Computed values

Calculations on L12-ordered Pt3Cr with HSEsol yield a largest spin moment on one atom of 3.374 μB. Measurements on Pt3Cr (Pm-3m) find an ordered moment of 2.22 μB (for Cr, 300 K, ordered alloy).
Calculations on Fe on Zr's site in tetragonal SrZrO3 [I4/mcm] with r2SCAN with HSE06 band edges (remark: further charges may be stable; The perfect crystal gains by a distortion that a defect or a carrier set off in another calculation, so it is probably unstable at 0 K, and these numbers are for the undistorted form) yield an emission width at 300 K (electron capture at charge 0) of 0.78 eV.
With r2SCAN+U, we obtain for MnGeO3 [C2/c, monoclinic] a bulk over shear modulus of 2.28, a longitudinal sound speed of 6.12 km/s, a transverse sound speed of 3.22 km/s, a mean sound speed of 3.60 km/s, a Debye temperature of 469 K and a minimum lattice thermal conductivity of 1.3 W/(m K). Experiment gives MnGeO3 (ilmenite structure, R-3) a longitudinal speed of sound of 6.96 km/s (polycrystal) and a transverse speed of sound of 3.61 km/s (polycrystal). Experiment gives MnGeO3 (orthopyroxene (enstatite type), Pbca) a Debye temperature of 230 K (calorimetric, from heat capacity between 15.6 and 29 K).
With r2SCAN+rVV10, we obtain for MnPtSe4 [C2/m] a net moment of 0.0 μB per atom.
Calculations on Zn4AuAg [F-43m, cubic] with r2SCAN yield a states at the Fermi level per eV per atom of its element (Ag 4d) of 0.026, a states at the Fermi level per eV per atom of its element (Au 5d) of 0.047 and a states at the Fermi level per eV per atom of its element (Zn 3d) of 0.004.
Calculations on ZrLi2O3 [C2/m, monoclinic] with r2SCAN yield an energy of formation of -2.9 eV per atom. Measurements on ZrLi2O3 (C2/c) find a formation enthalpy of -1760.2 kJ/mol, or -3.0405 eV/atom (298.15 K).
With WC+SOC, we obtain for Pd2In3 [P-3m1] (+1.2% biaxial strain in the (0001) plane) a density of states within about 0.2 eV of the Fermi level of 0.311 states/eV per atom.
Calculations on Cu2GeSeS2 [Imm2, orthorhombic] with HSE06 yield a calculated band gap of 0.7 eV.
With r2SCAN, we obtain for W4VNb5 [P4/mmm, tetragonal] a plasma frequency of 5.36 eV, a rms Fermi velocity of 4.87 ×10⁵ m/s, a resistivity times mean free path of 9.29 ×10⁻¹⁶ Ω m², a lowest plasma frequency of 4.20 eV, a highest plasma frequency of 5.86 eV and a resistivity times mean free path along best axis of 7.77 ×10⁻¹⁶ Ω m².
Calculations on P-62m NaO(10-10) with a Fm-3m TbAs(100) overlayer with r2SCAN+rVV10 (remark: this method failed a lab check: work of separation) yield a work of separation of 0.993 J/m².
Calculations on C15 Co2Pu [Fd-3m, cubic] with r2SCAN yield a volume of 15 Å³ per atom. Measurements on it find a volume of 14.55 Å³/atom (diffraction).
With r2SCAN+rVV10 with HSE06 band edges, we obtain for a Sc vacancy in ScCuSb2S5 [Cmc21, orthorhombic] (remark: further charges may be stable) a transition level above valence band (+1/-1) of 0.24 eV, a transition level below conduction band (+1/-1) of 1.33 eV, a transition level above valence band (-1/-3) of 0.56 eV and a transition level below conduction band (-1/-3) of 1.02 eV.
Calculations on Sc2O [I41/amd, tetragonal] with r2SCAN yield a plasma energy of 2.6 eV, a root mean square Fermi speed of 0.33 ×10⁶ m/s, a coupling weighted logarithmic mean phonon energy of 27 meV, a coupling weighted root mean square phonon energy of 33 meV, a lambda times mean square phonon energy of 290 meV² and a phonon energy below which half of lambda lies of 26 meV.
With r2SCAN, we obtain for ZnPd2Sc [I4/mmm, tetragonal] a nearest neighbours (Pd–Zn) of 2.76 Å and a nearest neighbours (Sc–Pd) of 2.76 Å.
With r2SCAN, we obtain for palmierite-type V2Sr3O8 a bulk over shear modulus of 2.35, a longitudinal sound speed of 5.65 km/s, a transverse sound speed of 2.94 km/s, a mean sound speed of 3.29 km/s, a Debye temperature of 406 K and a minimum lattice thermal conductivity of 1.1 W/(m K).
With r2SCAN, we obtain for MnNdSbO [P4/nmm, tetragonal] an isochoric specific heat at 298 K of 0.269 J/(g K).
With r2SCAN+rVV10, we obtain for Hf3Te4 [P63/m, hexagonal] a unscreened plasma energy of free electrons of 1.90 eV, a least unscreened plasma energy over polarisations of 1.41 eV, a lowest plasmon of 17.87 eV, a sunlight absorbed by an opaque piece of 58 %, a daylight through a 10 nm film of 45 % and a width of hyperbolic range of 0.00 eV.
Calculations on electrons in Ag8SF6 [R-3] with HSE06 + spin-orbit coupling yield a Seebeck coefficient at 600 K (doping 1e+18 per cm³) of -466 μV/K, a Seebeck coefficient at 600 K (doping 1e+19 per cm³) of -272 μV/K and a Seebeck coefficient at 600 K (doping 1e+20 per cm³) of -106 μV/K.
Calculations on the Al4Y5(001) surface [C2/m, monoclinic] (outermost layer half a layer of Y, subsurface Al) with r2SCAN yield a surface energy of 1.2 J/m².
Calculations on orthorhombic VBiO4 with r2SCAN yield an elastic constant (C44) of 21.0 GPa, an elastic constant (C55) of 65.4 GPa and an elastic constant (C66) of 26.8 GPa.
Calculations on F-43m TiPtSn(110) with a P63/mmc Ti(0001) overlayer with r2SCAN+rVV10 (remark: this method failed a lab check: work of separation) yield a work of separation of 3.95 J/m².
Calculations on In3Ta2Zr4N3 [C2/c, monoclinic] with r2SCAN yield a states at the Fermi level of 0.38 per eV per atom.
With TASK, we obtain for OsYNaH6 [F-43m, cubic] a calculated band gap of 3.8 eV.
Calculations on TaIrBa2O6 [Fm-3m, cubic] with r2SCAN yield a distance to the next valence band of 0.00 eV.
Calculations on the SnMnSb2O8(001) surface [Cmmm, orthorhombic] (outermost layer half a layer of MnO2, subsurface SbO2) with r2SCAN yield a moment within spheres of topmost atoms (Mn) of 3.75 μB.
With r2SCAN+rVV10, we obtain for KSb5S8 [Pc] a band centre from the valence band top (filled shells, S 3p) of -2.40 eV.
With r2SCAN+rVV10, we obtain for ZrInBa2Se5 [Cmc21, orthorhombic] an energy of formation of -1.7 eV per atom.
Calculations on FeMgF5 [P21/c, monoclinic] (at 300 K) with r2SCAN+U yield a cubic forces at classical thermal displacements percent of harmonic of 19, a four phonon percent of heat carrying phonons scattering of 14 and a tunnelling percent of conductivity of 38.
With HSE06, we obtain for ZrSrN2 [R-3m, rhombohedral] a calculated smallest direct gap of 1.715 eV.
With LDA, we obtain for Ag2CuCoSr4N2 [I4/mmm, tetragonal] (remark: doubtful: it includes the strain energy of another functional's geometry) an energy of formation of -0.5 eV per atom.
Calculations on GaIn2N2As [P3m1, trigonal] (+1.5% shear strain between [1-100] and [11-20]) with r2SCAN yield a lowest optical phonon at the zone centre (negative if imaginary) of 58.73 cm⁻¹.
Calculations on Ni2MgLa2 [Cmmm, orthorhombic] with r2SCAN yield a unscreened plasma energy of free electrons of 3.66 eV, a least unscreened plasma energy over polarisations of 2.98 eV, a lowest plasmon of 11.01 eV, a plasmonic quality −ε1/ε2 at 633 nm of 0.32, a sunlight absorbed by an opaque piece of 39 % and a daylight through a 10 nm film of 27 %.